First-principles data

compound	space group	case	method	remark	result	observed
Cu3Ga2RhO6	P6_3/mcm	-	r2SCAN+U	-	volumetric mass density 6.54 g/cm^3; energy relative to the most stable decomposition products -13 meV atom⁻¹	-
Li2AgIBr2	Cmc21	-	r2SCAN+rVV10	-	average electron effective mass 0.38 mₑ	-
ZrCuGa2	P4/mmm	-	r2SCAN	-	magnitude of CQ(Cu) 13.4 MHz; highest-frequency Cu NQR line 6.71 MHz; electric field gradient Vzz at Ga 8.95 ×10²¹ V/m²; (Vxx − Vyy)/Vzz at the Ga site 0.43; magnitude of CQ(Ga) 37.0 MHz; highest-frequency Ga NQR line 19.1 MHz	-
Pb2MnMoO6	I4/m	-	PBEsol+DMFT	-	highest long-lived on-site d-electron moment in the paramagnetic (PM) phase 4.550 Bohr magnetons; maximum instantaneous local moment of a d shell 4.601 Bohr magnetons	-
CmPtAs	P-6m2	-	r2SCAN	-	minimum Pt–As interatomic distance 2.48 angstrom; Cm–Pt nearest-neighbor distance 3.18 angstrom	-
FeNi12Rh5	Cmmm	-	r2SCAN	-	electric field gradient Vzz at Fe 3.29 ×10²¹ V/m²; (Vxx − Vyy)/Vzz at the Fe site 0.00	-
Bi4Fe2O9	R3	-	r2SCAN+rVV10	-	magnetic moment per atom 0.00 μ_B/atom	-
MnH2I4	P-1	-	r2SCAN+U+rVV10	-	E(VB) − E(VB−1) in the spin channel of the valence-band maximum 0.31 eV	-
Sb2O2Se	I4/mmm	-	PBEsol	-	softest optical mode frequency at q = 0 (negative if unstable) -50.75 cm-1	-
PuSi	Pnma	Ge dopant on a Si site (GeSi), with 25% germanium	r2SCAN	-	density of states within about 0.4 eV of the Fermi energy 1.175 states/eV per atom; spin polarization around the Fermi energy 74.14 %; total magnetization of the cell 23.7 Bohr magnetons; largest on-site spin moment 5.108 Bohr magnetons	-
Ca2Pd3AuSb4	P-4m2	-	r2SCAN	-	DOS at the Fermi level 0.32 per eV per atom	-
Ba7Br2Cl12	P-6	at 300 K	r2SCAN+rVV10	-	lattice heat conductivity 0.45 W m-1 K-1; lattice thermal conductivity κ_pure of isotopically pure material 0.45 W m-1 K-1; phonon thermal conductivity κph in grains of size 100 nm 0.42 W m-1 K-1; thermal diffusivity α (lattice only) 0.34 mm²/s; isochoric heat capacity Cv 1.33 MJ/(m³ K); heat-capacity-weighted anharmonic linewidth (% of frequency) 7.0	-
bixbyite In2O3	Ia-3	Hf–Ti complex (HfIn–TiIn)	PBE0	-	association energy for (Hf_{In}-Ti_{In})^{2+} formed from Hf_{In}^{1+} + Ti_{In}^{1+} (positive = bound) -0.24 eV	-
Ir3ZnB2	Pmma	-	r2SCAN	-	absorptive part of the interband relative permittivity at 0.5 eV 53; absorptive part of the interband relative permittivity at 0.75 eV 30; absorptive part of the interband relative permittivity at 1 eV 21; absorptive part of the interband relative permittivity at 1.25 eV 15; absorptive part of the interband relative permittivity at 1.5 eV 13; absorptive part of the interband relative permittivity at 2 eV 12	-
HfTaMn	Imma	-	r2SCAN	-	electric field gradient Vzz at Hf 8.35 ×10²¹ V/m²; (Vxx − Vyy)/Vzz at the Hf site 0.49; magnitude of CQ(Hf) 681 MHz; highest-frequency Hf NQR line 142 MHz; electric field gradient Vzz at Ta 7.19 ×10²¹ V/m²; (Vxx − Vyy)/Vzz at the Ta site 0.92	-
Ba2MgB6O12	R-3	Mg vacancy (VMg)	r2SCAN with HSE06 band edges	-	zero-phonon transition energy for electron capture by the q = -1 defect 4.84 eV; relaxation energy for electron capture in charge state -1 1.49 eV; mean energy of the phonons coupled to electron capture by a center of charge -1 105 meV; classical barrier for electron capture by multiphonon emission at a center of charge -1 1.88 eV; emission maximum assuming radiative electron capture by a center of charge -1 3.35 eV; FWHM at room temperature of the luminescence from electron capture by a centre of charge -1 0.95 eV	-
ordered Ga0.2Al0.8	R-3m	-	r2SCAN	-	shortest Al–Al distance 2.82 angstrom; minimum Ga–Al interatomic distance 2.84 angstrom	-
C34H22N4O8	P-1	-	r2SCAN+rVV10 shifted to the HSE06 gap	-	refractive index at 589 nm in a direction 14° from the b axis 1.66; n(589 nm) for E ⊥ bc 1.98; principal index of refraction at λ = 589 nm with vibration direction 11° from c 2.17	-
ZrNi5Si2	Immm	-	r2SCAN	-	B0 195 GPa	-
TaNbCo2Si2	P-4m2	-	M06-SX	-	mixing energy relative to NbCoSi and TaCoSi in the F-43m structure -0.222 meV atom⁻¹	-
CsP5	Pmc2_1	-	r2SCAN+rVV10	-	cell volume per atom 26.7 Å³ per atom	-
RbFeNbTe3	P2_1/m	-	HSE06	-	theoretical energy band gap 0.32 eV	-
CaIrO3	Pnma	-	r2SCAN	-	largest local moment 0.46 Bohr magnetons; μ_0M_s 0.20 T; magnitude of the spin polarization at the Fermi level 82 %; E(lowest non-FM order) − E(FM) 15 meV per magnetic atom	CaIrO3 (Cmcm): saturation moment per atom 0.008 μB (polycrystal, 5 K, SQUID magnetometry)
CaSn5Se6	C2/m	-	r2SCAN + spin-orbit coupling	The undoped crystal's own electrons and holes change the coefficient by 10 μV/K or more up to 10¹⁹ per cm³ at 600 K and up to 10¹⁹ at 900 K, and the second set's often at heavier doping and lower temperature too. Those values hang on the gap, and on giving electrons and holes the same relaxation time. r2SCAN usually makes a gap too narrow. HSE06 gives these bands a gap of 0.35 eV	S_undoped(300 K) 20 uV/K; S_undoped(600 K) 24 uV/K; S_undoped(900 K) 18 uV/K	-
Y3Co6Sn5	Immm	Mössbauer hyperfine parameters of 119Sn	r2SCAN	-	⟨δ⟩ relative to CaSnO3 or SnO2 1.70 mm/s	-
HfVB3	Cmcm	-	r2SCAN	-	CIELAB lightness L* 76; CIELAB a* 3; b* (CIELAB color) 1; colour coordinate C* (CIELAB) 3	-
ordered In0.5Al0.5Se(100) surface	C2/c	-	r2SCAN+rVV10	perhaps lowered by a distortion	specific surface energy 0.19 J/m²	-
HfCoRh2	P4/mmm	-	r2SCAN	-	electronic density of states N(EF) with SO coupling 0.49 per eV per atom; cohesive energy with SOC 5.91 eV/atom	-
amorphous In-W-O (cation ratio In:W = 80:20)	-	-	r2SCAN with HSE06's shift	a learned potential made the glass	theoretical Tauc gap energy ET 3.092 eV; refractive index at 633 nm 2.082	-
CrB(010) [Cmcm]/Pr2O2S(0001) [P-3m1] interface, lattice match 3	-	-	r2SCAN+rVV10	-	shortest interatomic distance across the interface 1.98 angstrom; interface dipole Δ 1.33 eV	-
amorphous Hf0.6Zr0.4O2 on GaN	-	-	r2SCAN with hybrid band edges	a learned potential made the glass	valence band offset (VBO, barrier for holes) 1.188 eV	-
LaP5	P2_1/m	electrons in the conduction band	HSE06 + spin-orbit coupling	-	thermoelectric power at 600 K and a carrier density of 1e+18 cm⁻³ -532 uV/K; thermoelectric power at 600 K and a carrier density of 1e+19 cm⁻³ -386 uV/K; thermoelectric power at 600 K and a carrier density of 1e+20 cm⁻³ -196 uV/K; thermoelectric power at 600 K and a carrier density of 1e+21 cm⁻³ -59 uV/K	-